Al2 Mg1 Zr2 in P4/mbm, no. 127 by r²SCAN -> real dielectric function ε1(633 nm) -2.2, Im(ε) at 633 nm 18
B1 Ga4 Sb5 in I4̄, no. 82 by PET-MAD-S 1.6 (machine-learned potential) -> isotropic shear modulus μ (Hill approximation) 38.25 GPa, Young's modulus (Voigt–Reuss–Hill average) 93.85 GPa, elastic stiffness constant C11 99.82 GPa, elastic stiffness constant C12 31.51 GPa, elastic stiffness constant C13 39.56 GPa, elastic stiffness constant C33 94.17 GPa
Nb1 S1 in P6̄m2, no. 187 by r2SCAN-L -> formation enthalpy -1.02 eV atom⁻¹
Ag1 Al2 Cu1 Se4 in I4̄2m, no. 121, H in an interstitial position, in the growth that favours it most by r2SCAN with HSE06 band edges -> E_form at the VBM (q = +1) 1.04 eV, E_form at the VBM (q = -1) 2.70 eV
Pb2ScPaO6 in C2/m by r²SCAN -> effective mass of holes at 5° to the c-axis 0.68 mₑ, hole mass along the b-axis 0.81 mₑ, mh* (5° from a*) 1.1 mₑ
Sc4 Se1 Te4 in C2/m, no. 12, (101) slab, top layer Sc4 Se1 Te4, then Sc4 Se1 Te4 by r2SCAN+rVV10 -> surface energy per unit area 0.54 J/m^2
C5 Ta6 in C2/m, no. 12 by LAK (remark: doubtful: it includes the strain energy of another functional's geometry) -> formation enthalpy -0.69 eV atom⁻¹
C₆H₇NO₆S₂ in P1̄, no. 2 by r2SCAN+rVV10 -> mean C Bader volume 10.7 Å3, mean H Bader volume 4.2 Å3, mean O Bader volume 17.9 Å3, mean N Bader volume 11.1 Å3, mean S Bader volume 6.1 Å3
Hf4SiB7 in P-6m2, spin-orbit: if heavy by Ziman's formula (on r2SCAN's electron-phonon coupling, with PBEsol's spin-orbit correction) -> temperature coefficient of the phonon-limited resistivity at 300 K 0.471 % per K
Ge1 Sc2 Te4 in C2/m, no. 12 by r2SCAN+rVV10 -> bulk-to-shear modulus ratio 1.72, speed of sound (longitudinal) 3.75 km/s, vt 2.15 km/s, Debye velocity 2.39 km/s, Debye temp. 230 K, minimal lattice thermal conductivity (k_min) 0.47 W m⁻¹ K⁻¹
Ca1 O6 V2 in C2/m, no. 12 by r²SCAN (remark: without LO-TO splitting) -> highest optical phonon frequency at Γ 1001 cm-1 [measured: highest zone-centre phonon = 958 cm⁻¹ (powder, Raman spectroscopy)]
Sr2IrNi in R3m, neutral Sr vacancy (site 2 of 2), 28-atom cell, from the pure elements by BEEF-vdW (remark: doubtful: it includes the strain energy of another functional's geometry) -> formation energy E_f 2.60 eV
Ca1 Se3 Sr2 in P3̄m1, no. 164, holes by HSE06 with spin–orbit coupling -> Seebeck coefficient at 900 K and a carrier concentration of 1e+18 cm⁻³ 635 μV/K, Seebeck coefficient at 900 K and a carrier concentration of 1e+19 cm⁻³ 438 μV/K, Seebeck coefficient at 900 K and a carrier concentration of 1e+20 cm⁻³ 245 μV/K, Seebeck coefficient at 900 K and a carrier concentration of 1e+21 cm⁻³ 91 μV/K
La1 Rb3 Sc2 Se6 in C2/m, no. 12 by r2SCAN+rVV10 -> electron effective mass mn* (density of states) 1.5 mₑ, Nc at 300 K 4.5e+19 cm⁻³, energy separation to the next conduction band 0.19 eV, hole effective mass 0.79 mₑ, hole DOS mass mdh 1.4 mₑ, Nv at 300 K 4e+19 cm⁻³
Au1 La3 Mg3 Pd2 in P6̄2m, no. 189 by r²SCAN -> bulk modulus B0 63 GPa
La2GaN3 in C2/c by r2SCAN with spin–orbit coupling -> r2SCAN band gap with spin-orbit coupling 2.08 eV
Ca3 Mo2 O12 Si3 in Ia3̄d, no. 230 by HSE06 -> ε∞ 3.45, refractive index (RI) 1.86, birefringence 0.000, reflectance in the transparent region below the gap 0.090, αel 24.9 Å³ per formula unit
Hg2GeSe4 in I-4 by HSE06 with spin–orbit coupling -> thermoelectric power of the undoped crystal at 600 K with density-of-states scattering -959 μV/K, thermoelectric power of the undoped crystal at 900 K with density-of-states scattering -635 μV/K
Ag1 Bi1 Ca1 in Pnma, no. 62 by r2SCAN+rVV10 -> shear modulus μ 25 GPa, Young modulus 65 GPa
LaY5Al3 in P-62m by r²SCAN -> occupation n_5d per La atom 2.5, occupied La 5d band centre relative to EF -1.34 eV, occupation n_4f per La atom 0.1, occupied La 4f band centre relative to EF -0.81 eV, occupation n_4d per Y atom 2.0, occupied Y 4d band centre relative to EF -1.37 eV
Hf3 Mn2 Rh1 in P4/mmm, no. 123 by r2SCAN with spin–orbit coupling -> spin-only saturation magnetization μ₀M_s 0.08 T
Al₂O₃(011̄2) (corundum structure) with an Al(111) overlayer by r2SCAN+rVV10 (remark: this method failed a lab check: a work of adhesion's change between two substrates) -> ideal work of separation (W_sep) 1.24 J/m^2, work of adhesion (limited to the metal's work of cohesion) 1.24 J/m^2, wetting angle θ 78.2 ° [measured: Al on Al2O3 (α): work of adhesion = 0.89 J/m² ((0001) face, liquid metal, in vacuum, sessile drop contact angle)]
SrSn(PO4)2 in C2/c, electrons by HSE06 with spin–orbit coupling -> Seebeck coefficient at 300 K and a carrier concentration of 1e+18 cm⁻³ -437 μV/K, Seebeck coefficient at 300 K and a carrier concentration of 1e+19 cm⁻³ -244 μV/K, Seebeck coefficient at 300 K and a carrier concentration of 1e+20 cm⁻³ -87 μV/K, Seebeck coefficient at 300 K and a carrier concentration of 1e+21 cm⁻³ -21 μV/K
B3 Co3 Fe1 Ni3 in P6₃mc, no. 186, double counting: fixed, bands: r2scan, kelvin: 600 by r2SCAN+DMFT at 600 K with a fixed double counting, paramagnetic -> energy gap from paramagnetic DMFT 0.0 eV, largest long-lived local moment along one axis in paramagnetic DMFT 1.05 μ_B, largest equal-time local moment ⟨m_z²⟩^(1/2) from dynamical mean-field theory (DMFT) 1.97 μ_B